Computed values

compound & symmetry & measured & method & formation energy per atom [eV atom⁻¹] \\
\hline
C18H12 & C2/c & formation enthalpy 145 kJ/mol (298.15 K, combustion calorimetry) & r2SCAN+rVV10 & 0.01 \\
MgCo2O3 & P4/mmm & - & r2SCAN+U & -1.84 \\
RbScS2 & R-3m & - & WC & -1.93 \\
HoAgO2 & P6_3/mmc & - & r²SCAN & -2.52 \\